formula; space group; case; method; remark; result; measured
Ba2(NO3)(OH)3; P-62m; -; DFT (r2SCAN); -; bulk modulus B0 49 GPa; -
tetragonal Ga2GeS; I-42d; -; DFT (r2SCAN); -; "energy above the hull (EAH) 11 meV atom⁻¹; atomization energy per atom 3.51 eV atom⁻¹; density 4.59 g/cc"; -
cubic barium hafnium titanium oxide Ba2HfTiO6; Fm-3m; (210) slab; DFT (r2SCAN); -; surface energy per unit area 1.3 J m⁻²; -
theta-Al2O3; C2/m; F on O's site, site 4i at 0.16 0 0.61, in the growth that favours it most; r2SCAN with HSE06 band edges; further charges may be stable; "defect formation energy at the valence band maximum (q = +1) -3.55 eV; defect formation energy at the valence band maximum (q = -1) 8.71 eV"; -
tetragonal SnSe (stannous selenide); I4mm; -; r2SCAN+rVV10; -; "energy above the hull (EAH) 40 meV atom⁻¹; atomization energy per atom 3.52 eV atom⁻¹; density 6.10 g/cc; SOC-corrected formation energy -0.429 eV atom⁻¹"; SnSe (Pnma): cohesive energy 619 kJ/mol (heats of formation), density 6.179 g/cm³, formation enthalpy -92 kJ/mol, or -0.477 eV/atom (298 K)
monoclinic thallium niobium bromide Tl2Nb3Br9; C2/m; at 600 K; r2SCAN+rVV10; -; "median free path ℓ of the phonons that carry heat 7.3 nm; median group velocity of heat-carrying phonons 1.2 km s⁻¹; κ-weighted median phonon relaxation time 5.5 ps"; -
HfCoCuAl; P-3m1; -; DFT (r2SCAN); -; "n(Al 3p) per atom summed over filled states 2.6; centroid of the occupied Al 3p PDOS (EF = 0) -3.12 eV"; -
tetragonal bismuth rhenium oxide Bi2Re3O12; P4/mmm; -; DFT (r2SCAN); -; formation enthalpy -1.6 eV atom⁻¹; -
monoclinic Ag2HgSnTe2S2; C2; -; r2SCAN+rVV10; without LO-TO splitting; highest phonon wavenumber at q = 0 (without LO–TO splitting) 326 1/cm; -
TaIr3(111) with a Pt3Te4(0001) overlayer; -; -; r2SCAN+rVV10; -; "ideal work of separation 2.09 J m⁻²; closest atomic contact across the interface 2.57 angstrom; CPD -0.60 eV"; -
coulsellite (Na3CaMg3AlF14); -; -; DFT (r2SCAN); -; energy separation between the two highest valence bands 0.00 eV; -
hexagonal La-Ni-Cu-Al compound LaNi3CuAl; P-6m2; -; DFT (r2SCAN); -; "partial DOS of La 5d states at EF per eV and La atom 0.44; partial DOS of La 4f states at EF per eV and La atom 0.079; partial DOS of Ni 3d states at EF per eV and Ni atom 0.37; partial DOS of Cu 3d states at EF per eV and Cu atom 0.12; partial DOS of Al 3p states at EF per eV and Al atom 0.44"; -
monoclinic calcium magnesium gallium nitride CaMg2Ga2N4; Cm; electrons; r2SCAN with spin–orbit coupling; -; "Seebeck coefficient (1e+18 cm⁻³ doping, 600 K) -393 uV/K; Seebeck coefficient (1e+19 cm⁻³ doping, 600 K) -204 uV/K; Seebeck coefficient (1e+20 cm⁻³ doping, 600 K) -68 uV/K"; -
orthorhombic Mg2CdSeS2; Cmc2_1; Ni_{Mg} defect, in the growth that favours it most; r2SCAN+rVV10 with HSE06 band edges; -; "defect formation energy at the valence band maximum (q = +2) 0.38 eV; defect formation energy at the valence band maximum (q = +1) -0.13 eV; defect formation energy at the valence band maximum (q = 0) 0.61 eV; defect formation energy at the valence band maximum (q = -1) 3.41 eV; defect formation energy at the valence band maximum (q = -2) 7.62 eV"; -
tetragonal Cu-In-Al compound Cu3InAl2; P4/mmm; -; DFT (PBEsol); -; ρλ product along [001] 10.44 10⁻¹⁶ Ω m²; -
monoclinic C4H8CuN2O6; P2_1/c; -; r2SCAN+U+rVV10; -; "electric field gradient (EFG) Vzz at nitrogen nuclei -5.16 ×10²¹ V/m²; EFG asymmetry (N) 0.34; magnitude of the N quadrupole coupling constant 2.55 MHz; highest N NQR frequency 2.13 MHz; electric field gradient (EFG) Vzz at copper nuclei -20.2 ×10²¹ V/m²; EFG asymmetry (Cu) 0.20"; -
monoclinic cesium bismuth protactinium telluride Cs2Bi2PaTe6; C2/m; -; r2SCAN+rVV10; -; "energy above the hull (EAH) 19 meV atom⁻¹; atomization energy per atom 3.42 eV atom⁻¹; density 5.86 g/cc; SOC-corrected formation energy -0.779 eV atom⁻¹"; -
orthorhombic Ca3SiO; Pnma; -0.5% biaxial strain in the (010) plane; hybrid DFT (HSE06); -; "calculated direct band gap 0.613 eV; strain energy 0.541 meV atom⁻¹; average in-plane stress (σxx + σyy)/2 (tensile > 0) -0.758 GPa"; unstrained Ca3SiO (Pnma): band gap 0.87 eV (powder, diffuse reflectance)
hexagonal rhenium nitride Re3N; P-6m2; -; PBEsol with spin–orbit coupling; -; ħω_max 76 meV; -
orthorhombic BaMnO(BO3); Pnma; -; r2SCAN+U; -; "pressure derivative of the band gap -18.2 meV/GPa; calculated V(dE_g/dV) 1.66 eV; calculated logarithmic volume derivative of the minimum direct bandgap 1.66 eV; logarithmic derivative of the magnetic moment with respect to volume 0.13; bulk modulus (K) 91.4 GPa"; -
trigonal Pd-In compound Pd2In3; P-3m1; -; revTPSS; -; volume per atom 20 Å³/atom; -
monoclinic Tl2Cu5Cm3S8; Cm; -; DFT (r2SCAN); -; net magnetisation 0.00 μB per formula unit; -
trigonal Ti-Nb compound TiNb2; P-3m1; -; PBEsol with the coupling to phonons; -; Sommerfeld coefficient 23.22 mJ/(mol K²); -
CaGe4O9; C2; -; an estimate of Ce³⁺'s light (PBEsol ΔSCF and a learned potential's force constants, scaled to measurement); -; estimated Ce³⁺ 5d–4f photoluminescence (PL) energy 3.25 eV; -
orthorhombic Ru-Al compound RuAl7; Cmmm; -; DFT (PBEsol); -; volume per atom 15 Å³/atom; -
cubic silver scandium selenide AgSc5Se8; F-43m; at 600 K; r2SCAN+rVV10; -; "lattice thermal conductivity 1.2 W/m·K; isotopically pure lattice thermal conductivity 1.2 W/m·K; lattice thermal conductivity at a grain size of 100 nm 0.93 W/m·K; thermal diffusivity of the lattice 0.74 mm²/s; isochoric volumetric heat capacity 1.63 MJ/(m³ K); heat-capacity-weighted anharmonic linewidth (% of frequency) 4.4"; -
Ta2Nb2Mo3; R-3m; -; DFT (r2SCAN); -; "reflectance (λ = 450 nm) 59 %; reflectance (λ = 550 nm) 60 %; reflectance (λ = 633 nm) 61 %; reflectance (λ = 650 nm) 62 %"; -
hexagonal Laves phase zirconium dialuminide; -; -; DFT (r2SCAN); -; "phonon free energy Fph(50 K) 45 meV atom⁻¹; phonon free energy Fph(100 K) 44 meV atom⁻¹; phonon free energy Fph(200 K) 32 meV atom⁻¹; phonon free energy Fph(298 K) 12 meV atom⁻¹; phonon free energy Fph(600 K) -92 meV atom⁻¹; phonon free energy Fph(1000 K) -288 meV atom⁻¹"; -
NiPdO3; R-3; -; r2SCAN+U; -; "phonon free energy Fph(50 K) 72 meV atom⁻¹; phonon free energy Fph(100 K) 71 meV atom⁻¹; phonon free energy Fph(200 K) 65 meV atom⁻¹; phonon free energy Fph(298 K) 52 meV atom⁻¹; phonon free energy Fph(600 K) -24 meV atom⁻¹; phonon free energy Fph(1000 K) -179 meV atom⁻¹"; -
rhombohedral LiAg2SbCl6; R3; -; DFT (r2SCAN); -; calculated E_gap 3.3 eV; -
monoclinic RbC4O3SF9; P2_1/c; -; r2SCAN+rVV10; -; calculated E_gap 6.3 eV; -
KFePdF6; P312; -; r2SCAN+U; -; "conduction-band density-of-states effective mass 14 m₀; conduction-band effective DOS at 300 K 1.3e+21 cm⁻³; separation between the lowest conduction band and the next one of the same spin 0.03 eV; separation between the spin-up and spin-down conduction band minima 0.27 eV; mh 17 m₀; m*_DOS,h 13 m₀"; -